First-principles data

PuCa₂NaO₆ [P2₁/c]
functional: r2SCAN shifted to the HSE06 gap
long-wavelength limit of the optical refractive index n_∞: 2.06
optical dielectric constant: 4.26
n(589 nm): 2.15
static electronic birefringence: 0.037
optical birefringence at 589 nm: 0.042
V-number: 15

beta-Nb₃Cl₈ [R-3m]
functional: r2SCAN+rVV10 shifted to the HSE06 gap
long-wavelength limit of the optical refractive index n_∞: 2.64
optical dielectric constant: 6.99
n(589 nm): 2.41
static electronic birefringence: 0.339
optical birefringence at 589 nm: 0.723
threshold energy for direct absorption of 1 per micrometer: 1.34 eV

TaSc₂BiO₈ [Cmmm]
functional: r2SCAN shifted to the HSE06 gap
long-wavelength limit of the optical refractive index n_∞: 2.19
optical dielectric constant: 4.81
n(589 nm): 2.32
static electronic birefringence: 0.254
optical birefringence at 589 nm: 0.328
threshold energy for direct absorption of 1 per micrometer: 2.53 eV

Sr2CdBiSb [Cmc21]
functional: r2SCAN+rVV10 shifted to the HSE06 gap
long-wavelength limit of the optical refractive index n_∞: 3.38
optical dielectric constant: 11.4
n(589 nm): 4.15
static electronic birefringence: 0.145
optical birefringence at 589 nm: 0.454
threshold energy for direct absorption of 1 per micrometer: 0.84 eV

Cu2Al2TeSe3 [C2]
functional: r2SCAN shifted to the HSE06 gap
long-wavelength limit of the optical refractive index n_∞: 2.61
optical dielectric constant: 6.82
n(589 nm): 2.87
static electronic birefringence: 0.010
optical birefringence at 589 nm: 0.069
threshold energy for direct absorption of 1 per micrometer: 2.23 eV

CsSrYCl6 [P312]
functional: r2SCAN+rVV10 shifted to the HSE06 gap
long-wavelength limit of the optical refractive index n_∞: 1.59
optical dielectric constant: 2.53
n(589 nm): 1.61
static electronic birefringence: 0.009
optical birefringence at 589 nm: 0.010
V-number: 45

Al₂CO [P-4m2]
functional: r2SCAN shifted to the HSE06 gap
long-wavelength limit of the optical refractive index n_∞: 2.19
optical dielectric constant: 4.80
n(589 nm): 2.28
static electronic birefringence: 0.180
optical birefringence at 589 nm: 0.259
threshold energy for direct absorption of 1 per micrometer: 2.90 eV
lab value: Al2CO (hexagonal, P63mc): refractive index = 2.11 (at 589 nm, in the basal plane)

Hg₂KRb₂F₇ [I4/mmm]
functional: r2SCAN shifted to the HSE06 gap
long-wavelength limit of the optical refractive index n_∞: 1.56
optical dielectric constant: 2.42
n(589 nm): 1.58
static electronic birefringence: 0.001
optical birefringence at 589 nm: 0.001
V-number: 35

PbRb₂Cl₆ [Fm-3m]
functional: r2SCAN+rVV10 shifted to the HSE06 gap
long-wavelength limit of the optical refractive index n_∞: 1.84
optical dielectric constant: 3.40
n(589 nm): 1.93
threshold energy for direct absorption of 1 per micrometer: 2.71 eV
calculated blueshift of the absorption onset from the bandgap: 0.42 eV
threshold energy for direct absorption of 10 per micrometer: 3.34 eV

NpK₆O₆ [R-3]
functional: r2SCAN shifted to the HSE06 gap
long-wavelength limit of the optical refractive index n_∞: 1.72
optical dielectric constant: 2.95
n(589 nm): 1.75
static electronic birefringence: 0.010
optical birefringence at 589 nm: 0.011
V-number: 34

Rb4GeSiS6 [Cm]
functional: r2SCAN+rVV10 shifted to the HSE06 gap
long-wavelength limit of the optical refractive index n_∞: 1.92
optical dielectric constant: 3.68
n(589 nm): 1.97
static electronic birefringence: 0.102
optical birefringence at 589 nm: 0.118
V-number: 23

Bi₃Sr₅N [I4/mcm]
functional: r2SCAN+rVV10 shifted to the HSE06 gap
long-wavelength limit of the optical refractive index n_∞: 3.15
optical dielectric constant: 9.89
n(589 nm): 3.52
static electronic birefringence: 0.172
optical birefringence at 589 nm: 0.294
threshold energy for direct absorption of 1 per micrometer: 1.09 eV

scheelite-type NaIO4 [I41/a]
functional: r2SCAN shifted to the HSE06 gap
long-wavelength limit of the optical refractive index n_∞: 1.81
optical dielectric constant: 3.28
n(589 nm): 1.85
static electronic birefringence: 0.028
optical birefringence at 589 nm: 0.028
V-number: 26
lab value: refractive index = 1.743 (powder, at 589 nm, along c, grain immersion in white light)

MnZn₂MgS₄ [I-42m]
functional: r2SCAN shifted to the HSE06 gap
long-wavelength limit of the optical refractive index n_∞: 2.19
optical dielectric constant: 4.77
n(589 nm): 2.27
static electronic birefringence: 0.012
optical birefringence at 589 nm: 0.016
V-number: 20

TmDy₂Rb₃O₆ [C2/m]
functional: r2SCAN shifted to the HSE06 gap
long-wavelength limit of the optical refractive index n_∞: 1.83
optical dielectric constant: 3.34
n(589 nm): 1.86
static electronic birefringence: 0.060
optical birefringence at 589 nm: 0.064
V-number: 43

C₃H₂K₂O₅ [P2₁/c]
functional: r2SCAN+rVV10 shifted to the HSE06 gap
long-wavelength limit of the optical refractive index n_∞: 1.55
optical dielectric constant: 2.40
n(589 nm): 1.56
static electronic birefringence: 0.052
optical birefringence at 589 nm: 0.055
V-number: 61

ZnO [R3m]
functional: r2SCAN shifted to the HSE06 gap
long-wavelength limit of the optical refractive index n_∞: 1.95
optical dielectric constant: 3.80
n(589 nm): 2.06
static electronic birefringence: 0.007
optical birefringence at 589 nm: 0.002
threshold energy for direct absorption of 1 per micrometer: 2.50 eV
lab value: ZnO (P63mc): refractive index = 2.1 (at 450 nm); ZnO (wurtzite, P63mc): electronic permittivity = 3.7 (298 K); ZnO (zincite, P63mc): size of the birefringence = 0.016 (at 589 nm, natural crystal, 99.63% ZnO)

ordered Hg₀.₅Cd₀.₅S [P-4m2]
functional: r2SCAN+rVV10 shifted to the HSE06 gap
long-wavelength limit of the optical refractive index n_∞: 2.58
optical dielectric constant: 6.67
n(589 nm): 2.68
static electronic birefringence: 0.012
optical birefringence at 589 nm: 0.005
threshold energy for direct absorption of 1 per micrometer: 1.25 eV

KSmGeSe4 [P21]
functional: r2SCAN+rVV10 shifted to the HSE06 gap
long-wavelength limit of the optical refractive index n_∞: 2.40
optical dielectric constant: 5.77
n(589 nm): 2.58
static electronic birefringence: 0.132
optical birefringence at 589 nm: 0.186
threshold energy for direct absorption of 1 per micrometer: 2.74 eV

WFr₃H₇ [Fmm2]
functional: r2SCAN shifted to the HSE06 gap
long-wavelength limit of the optical refractive index n_∞: 1.89
optical dielectric constant: 3.56
n(589 nm): 1.95
static electronic birefringence: 0.016
optical birefringence at 589 nm: 0.023
threshold energy for direct absorption of 1 per micrometer: 2.67 eV

Li₂KSiF₈ [P-1]
functional: r2SCAN shifted to the HSE06 gap
long-wavelength limit of the optical refractive index n_∞: 1.39
optical dielectric constant: 1.93
n(589 nm): 1.40
static electronic birefringence: 0.146
optical birefringence at 589 nm: 0.170
V-number: 41

RuLi₄H₆ [R-3c]
functional: r2SCAN shifted to the HSE06 gap
long-wavelength limit of the optical refractive index n_∞: 2.00
optical dielectric constant: 4.01
n(589 nm): 2.06
static electronic birefringence: 0.023
optical birefringence at 589 nm: 0.028
V-number: 23

BaAsSe₃ [P2₁/c]
functional: r2SCAN+rVV10 shifted to the HSE06 gap
long-wavelength limit of the optical refractive index n_∞: 2.57
optical dielectric constant: 6.62
n(589 nm): 2.89
static electronic birefringence: 0.093
optical birefringence at 589 nm: 0.085
threshold energy for direct absorption of 1 per micrometer: 2.56 eV

ThK₂Te₃O₁₂ [Pnma]
functional: r2SCAN shifted to the HSE06 gap
long-wavelength limit of the optical refractive index n_∞: 1.85
optical dielectric constant: 3.44
n(589 nm): 1.89
static electronic birefringence: 0.045
optical birefringence at 589 nm: 0.047
V-number: 32